Simulation summary

PBEsol+DMFT run on orthorhombic MoIr5 in No. 65, under 16 GPa pressure finished: electronic heat capacity coefficient = 10.476 mJ/(mol K²)
r²SCAN run on MgMoN2 in P63/mmc finished: equilibrium volume at 300 K = 9.74 Å³/atom, ρ(300 K) = 6.32 g cm⁻³, static bulk modulus = 263 GPa, incompressibility at 0 K = 256 GPa, incompressibility at 300 K = 254 GPa, isobaric heat capacity at 300 K = 68.4 J/(mol K); vs measured: volume = 9.68 Å³/atom (298 K, diffraction)
r²SCAN run on tetragonal SrAu12 in No. 139 finished: energy above the convex hull = 12 meV atom⁻¹, E_coh per atom = 3.51 eV per atom, DOS at EF = 0.22 per eV per atom, γ_band = 6.9 mJ/(mol K²), theoretical density = 16.12 g cm⁻³, formation energy per atom including spin-orbit coupling = -0.209 eV per atom
r²SCAN run on cubic La12Ni6Zn in No. 204 finished: energy above the convex hull = 0.0 meV atom⁻¹, E_coh per atom = 4.26 eV per atom, DOS at EF = 0.90 per eV per atom, γ_band = 40.5 mJ/(mol K²), theoretical density = 6.61 g cm⁻³
r2SCAN+rVV10 run on Sr2Rh3PtBi4 in P-4m2 finished: energy above the convex hull = 60 meV atom⁻¹, E_coh per atom = 4.26 eV per atom, DOS at EF = 0.57 per eV per atom, γ_band = 13.5 mJ/(mol K²), theoretical density = 10.42 g cm⁻³, formation energy per atom including spin-orbit coupling = -0.428 eV per atom
r²SCAN run on orthorhombic BaSrAu in No. 61 finished: energy above the convex hull = 11 meV atom⁻¹, E_coh per atom = 2.99 eV per atom, DOS at EF = 0.92 per eV per atom, γ_band = 6.51 mJ/(mol K²), theoretical density = 5.75 g cm⁻³, formation energy per atom including spin-orbit coupling = -0.569 eV per atom
PET-OMAD-S (machine-learned potential) run on α-quartz SiO2 in P3221, at 1.5 GPa finished: frequency of the lowest Γ-point optical mode (negative values denote imaginary frequencies) = 126.5 1/cm, mean coefficient of linear thermal expansion at T = 300 K = 10.64 10⁻⁶/K, linear thermal expansion coefficient perpendicular to the c axis at 300 K = 11.62 10⁻⁶/K, linear thermal expansivity along c at 300 K = 8.696 10⁻⁶/K, Grüneisen constant γ at 300 K = 0.590, heat capacity Cp at 300 K = 45.54 J/(mol K); vs measured: SiO2 (quartz, P3121) at ambient pressure: linear thermal expansion coefficient = 13.2 10⁻⁶/K (polycrystal, 293 to 573 K), linear thermal expansion coefficient = 7.97 10⁻⁶/K (along c, 273 to 353 K); SiO2 (α-quartz, P3121) at ambient pressure: linear thermal expansion coefficient = 13.7 10⁻⁶/K (single crystal, in the basal plane, 283 K), Grüneisen parameter = 0.667 (293 K, from measured expansion, bulk modulus and heat capacity), heat capacity = 44 J/(mol K) (298 K)
GGA-PBEsol run on orthorhombic MgCrO4 in No. 63 finished: mean coefficient of linear thermal expansion at T = 300 K = 10.48 10⁻⁶/K, Grüneisen constant γ at 300 K = 0.803, heat capacity Cp at 300 K = 107.52 J/(mol K), third-law entropy at 298.15 K = 104.88 J/(mol K)
r²SCAN run on Ta5Fe4P4 in I4/m finished: energy above the convex hull = 29 meV atom⁻¹, E_coh per atom = 6.21 eV per atom, DOS at EF = 0.48 per eV per atom, γ_band = 14.7 mJ/(mol K²), theoretical density = 11.92 g cm⁻³, formation energy per atom including spin-orbit coupling = -0.671 eV per atom
r2SCAN+U run on Sr3Fe2O7 in I4/mmm finished: energy above the convex hull = 0.0 meV atom⁻¹, DOS at EF = 0.09 per eV per atom, γ_band = 2.6 mJ/(mol K²), theoretical density = 5.41 g cm⁻³
PBEsol+DMFT run on Rh6ZnPt in Cmmm finished: electronic heat capacity coefficient = 23.288 mJ/(mol K²)
PET-MAD, harmonic, at constant volume, on a structure that the potential relaxed and DFT didn't run on monoclinic Cu2HgRuSe4 in No. 4 finished: constant-volume heat capacity CV at 298 K (MLIP, harmonic approximation) = 190.4 J/(mol K)
r²SCAN run on orthorhombic ZrAg3 in No. 59 finished: energy above the convex hull = 36 meV atom⁻¹, E_coh per atom = 3.60 eV per atom, DOS at EF = 0.65 per eV per atom, γ_band = 6.12 mJ/(mol K²), theoretical density = 9.43 g cm⁻³
r²SCAN run on monoclinic Ta2O5 in No. 12 finished: vibrational entropy at 50 K = 9.8 J/(mol K), vibrational entropy at 100 K = 36.4 J/(mol K), vibrational entropy at 200 K = 93.8 J/(mol K), vibrational entropy at 298 K = 142.1 J/(mol K), vibrational entropy at 600 K = 245.0 J/(mol K), vibrational entropy at 1000 K = 329.7 J/(mol K); vs measured: Ta2O5 (β): standard entropy = 143.1 J/(mol K) (298 K)
self-consistent phonons (a learned potential corrected by r2SCAN, on DFT's structure as the potential relaxed it when warm) run on rhombohedral CaTaN2 in No. 166, temperature: 300 finished: SCPH phonon entropy Sph(300 K) from an ML potential with an r²SCAN correction = 78.8 J/(mol K), dynamical stabilization temperature (SCPH, r2SCAN-corrected potential) = 0.0 K, anharmonicity measure σ^A at 300 K without zero-point motion (SCPH, r2SCAN-corrected potential) = 0.23
r²SCAN run on trigonal Al6As5N in No. 157 finished: mean coefficient of linear thermal expansion at T = 300 K = 4.312 10⁻⁶/K, Grüneisen constant γ at 300 K = 0.662, heat capacity Cp at 300 K = 253.7 J/(mol K), third-law entropy at 298.15 K = 287.8 J/(mol K)